Calculated properties

NaBaSb in P-62m, no. 189
functional: an independent-particle absorption spectrum (r2SCAN+rVV10, shifted to G0W0's gap)
birefringence at 1064 nm: 0.039
refractive index at 1064 nm: 2.90
theoretical height of the onset of absorption above the band gap: 0.06 eV

lead sesquioxide (Pb₂O₃) in P2₁/c, no. 14, [100] axis strained uniaxially by +2.4%
functional: PBE
hole mass (harmonic mean over directions): 2.905 m_e
energy relative to the unstrained cell: 3.030 meV/atom
uniaxial stress, positive in tension: 2.412 GPa

LiCuHfS₃ in Cmc2₁, no. 36
functional: r2SCAN
net moment: 0.00 μB per atom

rock-salt yttrium arsenide in Fm-3m, no. 225
functional: PBE
volume: 24.8 Å³ per atom
lab value: volume = 24.21 Å³/atom (diffraction)

WMoC in R3m, no. 160
functional: SevenNet-l3i5 (machine-learned potential)
remark: without LO-TO splitting
top optical phonon: 509 cm⁻¹

La5AcIn2 in I4/mmm
functional: PBEsol
density: 7.58 g/cm³
states at Fermi level: 1.50 per eV per atom

Ru₃Cu in P-6m2, no. 187
functional: PET-OMAD-S (machine-learned potential)
lowest optical phonon at the zone centre (negative if imaginary): 111.0 cm⁻¹

silicon diphosphide (SiP₂) in P-3m1, no. 164
functional: r2SCAN
net moment: 0.00 μB per atom

lead dihydride (PbH₂) in P4₂/mnm, no. 136
functional: PBEsol
volume: 15.4 Å³ per atom

ZrICl₄ in C2, no. 5
functional: optB86b-vdW
energy of formation: -1.64 eV per atom

NaMgP in P4/nmm, no. 129
functional: r2SCAN+rVV10
Fröhlich coupling α of the holes: 2.32
binding of the holes' large polaron: 70.1 meV
mean energy of the longitudinal polar phonons: 29 meV
static permittivity behind the polarons: 15.3

RbRh₂Sb₂ in I4/mmm, no. 139
functional: r2SCAN+rVV10
energy of formation: -0.54 eV per atom

TiWRe₂ in Fm-3m, no. 225
functional: r2SCAN
density: 16.58 g/cm³
cohesive energy: 7.33 eV/atom
states at Fermi level: 0.272 per eV per atom

Ni2MoO4 in Cmmm
functional: r2SCAN+U
density: 5.96 g/cm³

lithium aluminate (LiAlO₂) in P4/nmm, no. 129
functional: r2SCAN
remark: without LO-TO splitting
top optical phonon: 939 cm⁻¹

LaCuSi in P6₃/mmc, no. 194
functional: PET-OMat, quasi-harmonic to first order, on a structure that the potential relaxed and DFT didn't
mean linear thermal expansion at 300 K by a learned potential: 15.1 10⁻⁶/K
mean Grüneisen parameter at 300 K by a learned potential: 2.00
thermal pressure coefficient at 300 K by a learned potential: 3.64 MPa/K
thermal expansion along a at 300 K by a learned potential: 7.2 10⁻⁶/K
thermal expansion along b at 300 K by a learned potential: 7.2 10⁻⁶/K
thermal expansion along c at 300 K by a learned potential: 30.8 10⁻⁶/K